Simulation summary

Nb6GaSb (space group Pm-3); DFT (r2SCAN); E_f: -0.3 eV per atom
SrSiN2 (space group P21/c); r2SCAN+rVV10; E_f: -1.5 eV per atom
Ca2Pd6ZnB (space group R-3m); DFT (r2SCAN); E_f: -0.6 eV per atom
AgCuHgGeSe4 (space group I-4); PET-MAD-S 1.6+D3(BJ) (machine-learned potential); E_f: -0.3 eV per atom
tritin tetroxide (Sn3O4) (space group P21/c); hybrid DFT (HSE06); E_f: -1.4 eV per atom
Sc7Cl12 (space group R3); DFT (r2SCAN); E_f: -2.1 eV per atom
RbKSn2O3 (space group R-3m); r2SCAN+rVV10; E_f: -1.6 eV per atom
ScHfNi2Sn2 (space group P3m1); DFT (r2SCAN); E_f: -0.6 eV per atom
CdMnCr4Se8 (space group F-43m); MACE-MPA-0 (machine-learned potential); E_f: -0.5 eV per atom
ZrInAl (space group I41/amd); rev-vdW-DF2; E_f: -0.4 eV per atom
Y2Cu2GeSi (space group P-6m2); DFT (r2SCAN); E_f: -0.7 eV per atom
zinc orthovanadate (Zn3V2O8) (space group P-1); r2SCAN+U; E_f: -2.1 eV per atom
Sc8GeAs5 (space group I-4); DFT (r2SCAN); E_f: -1.3 eV per atom
Ca7LaN3 (space group P3m1); r2SCAN+rVV10; E_f: -0.8 eV per atom
Hf2InN (space group R-3m); DFT (r2SCAN); E_f: -1.1 eV per atom
Sc3Ni3Zn8 (space group Immm); DFT (r2SCAN); E_f: -0.3 eV per atom
VPt3 (space group P63/mmc), FM spin arrangement; hybrid DFT (HSE06); E_f: -0.6 eV per atom; vs expt.: VPt3 (I4/mmm): formation enthalpy -110 kJ/mol (direct synthesis calorimetry at 1473 K)
LaPdCu (space group C2/m); DFT (r2SCAN); E_f: -0.5 eV per atom
Co3Cu2Al (space group C2/m); DFT (PBEsol); E_f: 0.0 eV per atom
Ta2Nb4FeIr (space group Pm); DFT (PBEsol); E_f: -0.2 eV per atom
Cs4IO5 (space group I4); r2SCAN+rVV10; E_f: -1.3 eV per atom
RbSc2TlSe4 (space group P-6m2); DFT (LDA) (remark: doubtful: it includes the strain energy of another functional's geometry); E_f: -1.4 eV per atom
Co3CuNi4 (space group P4/mmm); DFT (PBEsol); E_f: 0.0 eV per atom
Li2LaRh (space group Cmcm); DFT (PBEsol); E_f: -0.2 eV per atom
dititanium carbide (Ti2C) (space group P-3m1); DFT (r2SCAN); E_f: -0.7 eV per atom
Ga3AlAsSb2P (space group Pm); DFT (LDA); E_f: -0.3 eV per atom
AuZnAl4 (space group I41/amd); DFT (PBEsol); E_f: -0.2 eV per atom
Li3Mg(CO3)(PO4) (space group P21); DFT (r2SCAN); E_f: -2.4 eV per atom
ScCo3Ge3 (space group C2/m); DFT (r2SCAN); E_f: -0.3 eV per atom
Na2InSbIBr5 (space group P1); mBEEF (remark: doubtful: it includes the strain energy of another functional's geometry); E_f: -1.1 eV per atom
rock-salt thorium monoselenide; DFT (PBEsol); E_f: -1.6 eV per atom
Hf3Ni4Sb4 (space group I-42m); DFT (r2SCAN); E_f: -0.7 eV per atom